La2ZrN2Se2 (space group I4/mmm) by HSE06 -> computed minimum vertical gap between the valence and conduction bands 1.56 eV, computed Eg^SOC 1.49 eV
Ag2PbF4 (space group I4_1/amd) by HSE06 -> computed minimum vertical gap between the valence and conduction bands 4.02 eV, computed Eg^SOC 3.81 eV, computed direct band gap with SOC 3.89 eV
tetragonal CsO2 (space group I4/mmm) by HSE06 -> computed minimum vertical gap between the valence and conduction bands 2.50 eV
BaCaOsO6 (space group P312) by HSE06 -> computed minimum vertical gap between the valence and conduction bands 2.46 eV, computed Eg^SOC 2.38 eV, computed direct band gap with SOC 2.38 eV
BaBeUS4 (space group P2_1/m) by r2SCAN -> computed minimum vertical gap between the valence and conduction bands 0.74 eV
C6H18F4GeP2 (space group P2_1/c) by HSE06 -> computed minimum vertical gap between the valence and conduction bands 6.96 eV, computed Eg^SOC 6.85 eV
CsBe2Br5 (space group C2) by HSE06 -> computed minimum vertical gap between the valence and conduction bands 6.12 eV, computed Eg^SOC 5.94 eV, computed direct band gap with SOC 5.94 eV
EuMgH4 (space group Cmc21) by HSE06 -> computed minimum vertical gap between the valence and conduction bands 1.99 eV
Rb3OBr (space group Pnma) by HSE06 -> computed minimum vertical gap between the valence and conduction bands 2.52 eV, computed Eg^SOC 2.38 eV
BaZrS3 (space group P6_3/mmc) by HSE06 -> computed minimum vertical gap between the valence and conduction bands 0.61 eV, computed Eg^SOC 0.61 eV, computed direct band gap with SOC 0.61 eV; vs experimental value: BaZrS3 (Pnma): band gap = 1.78 eV (powder, diffuse reflectance); BaZrS3 (distorted perovskite, Pnma): band gap = 1.81 eV (ceramic, 300 K, photoluminescence)
RbPO3 (space group P2_1/c) by HSE06 -> computed minimum vertical gap between the valence and conduction bands 6.83 eV, computed Eg^SOC 6.80 eV
K2MgTe2 (space group Ibam) by HSE06 -> computed minimum vertical gap between the valence and conduction bands 3.41 eV, computed Eg^SOC 3.16 eV